Computed values

tetragonal palladium(II) selenide (PdSe) (space group P4₂/mbc, #135)
functional: rVV10
average volume per atom: 21 A^3/atom
experiment: volume = 19.50 Å³/atom (153 K, diffraction)

TiRhGa (space group P63/mmc)
functional: r2SCAN
net spin moment: 0.0 μB per atom

In2S3 (space group I41/amd), (110) surface, ending in half a plane of In3S6 over In, from the bulk band edges
functional: HSE06
surface EA: 5.1 eV

CsCl-type thorium monotelluride
functional: r2SCAN+rVV10
elastic constant C11: 174 GPa
elastic constant C12: 48.9 GPa
elastic constant C44: 54.1 GPa